r2SCAN+SOC run on BaW2TeO9 in P21, holes (remark: The holes are so heavy that they may hop rather than move in bands, which the calculation assumes) finished: Seebeck coefficient S at T = 600 K and doping concentration 1e+18 cm⁻³ = 760 uV/K, Seebeck coefficient S at T = 600 K and doping concentration 1e+19 cm⁻³ = 561 uV/K, Seebeck coefficient S at T = 600 K and doping concentration 1e+20 cm⁻³ = 363 uV/K, Seebeck coefficient S at T = 600 K and doping concentration 1e+21 cm⁻³ = 164 uV/K
r²SCAN run on SrZn2AsN in Cmcm finished: Zn quadrupolar coupling constant CQ (absolute value) = 23.8 MHz, highest pure quadrupole resonance frequency of zinc = 7.12 MHz, arsenic electric field gradient (Vzz) = -9.07 ×10²¹ V/m², arsenic electric field gradient (EFG) asymmetry parameter = 0.67, As quadrupolar coupling constant CQ (absolute value) = 68.2 MHz, highest pure quadrupole resonance frequency of arsenic = 36.5 MHz
r²SCAN run on As2TeSe2 in R-3m finished: r²SCAN bandgap excluding SOC = 0.35 eV; vs experiment: As2TeSe2 (amorphous): optical gap = 1.0 eV (298 K, glass; edge at 15% transmission, 0.178 cm thick (absorption about 8 cm-1), optical transmission)
HSE06 with spin-orbit coupling run on germanium(II) sulfide in Cmcm finished: calculated band gap = 0.86 eV; vs experiment: GeS (Pnma): band gap = 1.59 eV (single crystal, room-temperature absorption)
HSE run on LiCuCO3 in P21/c, O vacancy, site 4e at 0.44 0.74 0.62 (remark: further charges may be stable) finished: E(+/0) - E_VBM = 0.20 eV, E_CBM - E(+/0) = 3.37 eV
r²SCAN run on Ba4SnSb in I41/amd finished: bare plasma frequency ωpl = 1.86 eV, square root of the mean-square Fermi velocity = 4.65 ×10⁵ m/s, electrical resistivity times electron MFP = 72.0 ×10⁻¹⁶ Ω m², minimum unscreened plasma frequency = 1.78 eV, largest principal plasma frequency = 1.90 eV, product of resistivity and electron mean free path along the most favourable axis = 69.8 ×10⁻¹⁶ Ω m²
rVV10 run on W2TiMoSe8 in P3m1 finished: lowest Γ-point phonon frequency excluding acoustic modes (imaginary reported as negative) = 14.31 1/cm
r²SCAN run on Ni2Co2SeS7 in P1 finished: volume per atom = 15.1 Å³ per atom